Calculated properties

formula  space group  case  theory  remark  result  observed
Tb2ZnS4  Pnma  (101) surface  r2SCAN  -  specific surface energy 0.7 J/m^2  -
tetragonal tantalum chromium boride (Ta₂CrB₂)  P4/mbm  (201) surface plane, non-spin-polarized  r2SCAN  -  work function Φ 4.6 eV  -
monoclinic intermetallic CaGaAl  C2/m  -  r2SCAN  -  L* (CIELAB colour) 81; redness (a*) -1; CIE 1976 b* coordinate -3; C* (CIELAB color) 3  -
monoclinic calcium tellurite (CaTeO₃)  P2₁  -  r2SCAN  -  RMS atomic displacement (Ca, a axis, 298 K) 0.123 Å; square root of the b-axis mean-square displacement of Ca at 298 K 0.096 Å; rms thermal displacement of Ca atoms parallel to c at 298 K 0.096 Å; RMS atomic displacement (Te, a axis, 298 K) 0.113 Å; square root of the b-axis mean-square displacement of Te at 298 K 0.101 Å; rms thermal displacement of Te atoms parallel to c at 298 K 0.099 Å  -
orthorhombic indium tellurate (In₂TeO₆)  Pnnm  -  r2SCAN  without LO-TO splitting  highest-frequency Γ mode without LO–TO splitting 746 cm^-1  -
Y3Ag3TiS8  R-3m  holes  HSE06 + SOC  -  thermoelectric power at 600 K and a carrier density of 1e+18 cm⁻³ 683 μV K⁻¹; thermoelectric power at 600 K and a carrier density of 1e+19 cm⁻³ 485 μV K⁻¹; thermoelectric power at 600 K and a carrier density of 1e+20 cm⁻³ 287 μV K⁻¹; thermoelectric power at 600 K and a carrier density of 1e+21 cm⁻³ 108 μV K⁻¹  -
orthorhombic strontium copper oxide (Sr₂Cu₃O₅)  Cmmm  300 K  r2SCAN  -  median v_g (heat carriers, lowest-κ direction) 2.0 km s⁻¹; median lifetime of heat-carrying phonons along the direction of lowest thermal conductivity 5.7 ps  -
tetragonal silver copper aluminum telluride (AgCuAl₂Te₄)  I4̄  mobile electrons  HSE06 + SOC  -  maximum S²σ/τ at 300 K 16 ×10¹⁰ W/(m K² s); maximum S²σ/τ at 600 K 47 ×10¹⁰ W/(m K² s); maximum S²σ/τ at 900 K 75 ×10¹⁰ W/(m K² s)  -
DyCrTeO6  P-31c  -  r2SCAN+U  -  average spin moment m_s per Cr site including the moments it induces 3 μB  -
tetragonal intermetallic Zr₂Ni₂GaBi  I4̄2d  -  r2SCAN + SOC  The undoped crystal's own electrons and holes change the coefficient by 10 μV/K or more up to 10¹⁹ per cm³ at 600 K and up to 10²⁰ at 900 K, and the second set's often at heavier doping and lower temperature too. Those values, of which some even have their sign reversed, hang on the gap, and on giving electrons and holes the same relaxation time. HSE06 gives these bands a gap of 0.60 eV  a-axis electrical conductivity per relaxation time σ/τ of the undoped material at 300 K 2.9e-05 ×10¹⁸ per Ω m s; a-axis electrical conductivity per relaxation time σ/τ of the undoped material at 600 K 0.036 ×10¹⁸ per Ω m s; a-axis electrical conductivity per relaxation time σ/τ of the undoped material at 900 K 0.50 ×10¹⁸ per Ω m s; undoped electrical conductivity over relaxation time along the c axis at 300 K 2.2e-05 ×10¹⁸ per Ω m s; undoped electrical conductivity over relaxation time along the c axis at 600 K 0.031 ×10¹⁸ per Ω m s; undoped electrical conductivity over relaxation time along the c axis at 900 K 0.42 ×10¹⁸ per Ω m s  -
BaMg2PtIn  I4mm  -  r2SCAN  -  Ba 5p electron count per atom (filled states) 6.0; centre of gravity of the occupied Ba 5p states with respect to the Fermi energy -13.67 eV; Pt 5d electron count per atom (filled states) 9.5; centre of gravity of the occupied Pt 5d states with respect to the Fermi energy -2.96 eV; In 5s electron count per atom (filled states) 1.7; centre of gravity of the occupied In 5s states with respect to the Fermi energy -5.47 eV  -
orthorhombic Al₃Ga₄N₄P₃  Imm2  under uniaxial strain of +1.5% in the [010] direction  r2SCAN+rVV10  -  total energy per atom referenced to zero strain 1.988 meV per atom; σ (uniaxial, tension positive) 2.949 GPa  -
monoclinic intermetallic Sc₂Zr₃Rh₂  C2/m  -  r2SCAN  -  scandium electric field gradient (V_zz) 1.73 ×10²¹ V/m²; η of the EFG at Sc 0.21; Sc quadrupolar coupling magnitude 9.20 MHz; highest nuclear quadrupole resonance frequency of scandium 1.96 MHz; rhodium electric field gradient (V_zz) -8.04 ×10²¹ V/m²; η of the EFG at Rh 0.91  -
monoclinic CaYO₂Cl  C2/m  -  r2SCAN shifted to the HSE06 gap  -  long-wavelength index of refraction 1.78; high-frequency dielectric constant 3.18; refractive index n (λ = 589 nm) 1.81; Δn (long-wavelength limit) 0.022; birefringence at 589 nm 0.024; Abbe number 44  -
tetragonal intermetallic Ni₈Zn  I4/mmm  -  r2SCAN  -  bulk modulus 208 GPa  -
single-layer antimonene/Al(110)  -  -  r2SCAN+rVV10  -  unrelaxed work of separation W_sep 0.741 J/m^2; interfacial separation d_int 2.50 Å; WF of the contact 4.19 eV  -
triclinic C₇H₁₀N₆O₈S  P1̄  -  r2SCAN+rVV10  -  formation energy from the elements -0.3 eV atom⁻¹  -
LaPdSn2  Cmcm  -  r2SCAN  -  lanthanum electric field gradient (V_zz) 5.17 ×10²¹ V/m²; η of the EFG at La 0.51; La quadrupolar coupling magnitude 25.7 MHz; highest nuclear quadrupole resonance frequency of lanthanum 5.37 MHz  -
hexagonal boron nitride  -  B on the N site complexed with an interstitial H atom  HSE06  B_N(+1) may not be converged  pair binding energy (Fermi level at the valence band maximum, energy cost of separating the pair) -0.14 eV  -
triclinic C₂₀H₂₈N₂O₁₀  P1̄  -  r2SCAN+rVV10  -  N 2p electron count per atom (filled states) 4.1; occupied N 2p band center relative to the valence band maximum -5.50 eV  -
monoclinic cobalt manganese oxide (CoMn₄O₈)  C2/m  (001) surface plane, a half-occupied layer of Mn termination above 4 O  r2SCAN  -  specific surface energy 0.8 J/m^2  -
K2UO2I4  C2/m  -  r2SCAN+rVV10  -  effective mass of holes in the b direction 1.1 m₀; hole effective mass at 19° from the a axis 1.6 m₀; effective mass of holes at 19° to the ab-plane normal 1.9 m₀  -
rhombohedral tantalum disulfide (TaS₂)  R3̄m  -  rVV10  -  cell volume per atom 20 Å³/atom  TaS2 (Fmm2): volume = 35.06 Å³/atom (diffraction)
tetragonal intermetallic Mo₂Pt  I4₁/amd  -  r2SCAN  -  absorptive part of the interband relative permittivity at 0.5 eV 161; absorptive part of the interband relative permittivity at 0.75 eV 83; absorptive part of the interband relative permittivity at 1 eV 59; absorptive part of the interband relative permittivity at 1.25 eV 51; absorptive part of the interband relative permittivity at 1.5 eV 44; absorptive part of the interband relative permittivity at 2 eV 31  -